Simulation summary

| Formula | Space group | System | Functional | Remark | Result | measured |
|---|---|---|---|---|---|---|
| Mg2Al2Se3S2 | P-3m1, trigonal | T = 300 K | r2SCAN+rVV10 | - | median speed (heat carriers along the worst direction) 1.4 km/s; median lifetime (heat carriers along the worst direction) 61 ps | - |
| Ac3Si2S8I | C2/c, monoclinic | vacant S site, 8f lattice site located at 0.22, 0.43, 0.41 | r2SCAN+rVV10 with HSE06 band edges | further charges may be stable | transition level above valence band (+2/0) 1.55 eV; transition level below conduction band (+2/0) 2.45 eV; transition level above valence band (0/-1) 3.65 eV; transition level below conduction band (0/-1) 0.36 eV; transition level above valence band (-1/-2) 3.68 eV; transition level below conduction band (-1/-2) 0.33 eV | - |
| zinc-blende ZnSe | F-43m, cubic | defect pair of a vacant Zn site and a vacant Zn site | HSE | v_Zn–v_Zn(0) can rearrange into a lower defect; the host may rearrange around v_Zn–v_Zn(0); v_Zn–v_Zn can rearrange into a lower defect | transition level above valence band (0/-2) 0.95 eV; transition level below conduction band (0/-2) 1.47 eV | - |
| Li2ZnGe | P63/mmc, hexagonal | - | r²SCAN | - | resistivity times mean free path along worst axis 158 ×10⁻¹⁶ Ω m² | - |
| YFeSn3 | Amm2, orthorhombic | - | r²SCAN | - | electrons per atom (filled shells, Sn 5p) 2.7; band centre from the Fermi level (filled shells, Sn 5p) -2.85 eV | - |
| cubic LiZn(100)/rhombohedral GaBO3(10-11) junction | - | - | r2SCAN+rVV10 | this method failed a lab check: work of separation | work of separation 1.46 J/m² | - |
| CoMn(PO4)2 | P21/m, monoclinic | T = 600 K | r2SCAN+U | - | lattice thermal conductivity 3.1 W/(m K); isotopically pure lattice thermal conductivity 3.1 W/(m K); lattice thermal conductivity in 100 nm grains 2.6 W/(m K); lattice thermal diffusivity 0.96 mm²/s; isochoric heat capacity 3.22 MJ/(m³ K); heat capacity weighted anharmonic linewidth percent of frequency 3.9 | - |
| NiTiVS4 | Imma | - | r2SCAN + SOC | - | spin magnetisation 0.10 T | - |
| rokühnite (FeCl2·2H2O) | - | - | r2SCAN+U+rVV10 | - | volume 12.1 Å³ per atom | volume 12.06 Å³/atom (diffraction) |
| Ca2HfH8 | Imm2, orthorhombic | - | r²SCAN | - | field gradient Vzz (Ca) -2.01 ×10²¹ V/m²; field gradient's asymmetry (Ca) 0.59; quadrupole coupling size (Ca) 1.98 MHz; highest NQR line (Ca) 0.409 MHz; field gradient Vzz (Hf) 28.9 ×10²¹ V/m²; field gradient's asymmetry (Hf) 0.18 | - |
| La2ZnTiO6 | P21/c, monoclinic | electrons in the conduction band | r2SCAN + SOC | - | highest power factor over relaxation time (300 K) 10 ×10¹⁰ W/(m K² s); highest power factor over relaxation time (600 K) 14 ×10¹⁰ W/(m K² s); highest power factor over relaxation time (900 K) 13 ×10¹⁰ W/(m K² s) | - |
| Er3CrS6 | Pnnm, orthorhombic | - | r²SCAN | - | effective density of valence states at 300 K 1.5e+19 per cm³; distance to the next valence band of its spin 0.00 eV; distance to the valence top of the other spin 0.02 eV | - |
| Al3In2N2Sb3 | Cm | - | r2SCAN+D3(BJ) | doubtful: it includes the strain energy of another functional's geometry | formation energy -0.26 eV per atom | - |
| Nb3AlN | Cmcm, orthorhombic | - | r²SCAN | - | mean Bader charge (Nb) 0.71 e; mean Bader charge (Al) -0.37 e; mean Bader charge (N) -1.75 e | - |
| ZnPO3F | P-1 | - | r²SCAN | - | mean Bader basin volume (Zn) 10.2 Å³; mean Bader basin volume (P) 2.8 Å³; mean Bader basin volume (O) 15.4 Å³; mean Bader basin volume (F) 16.6 Å³ | - |
| V4WMn | P2/m | - | r²SCAN | - | resistivity times mean free path along worst axis 13.0 ×10⁻¹⁶ Ω m² | - |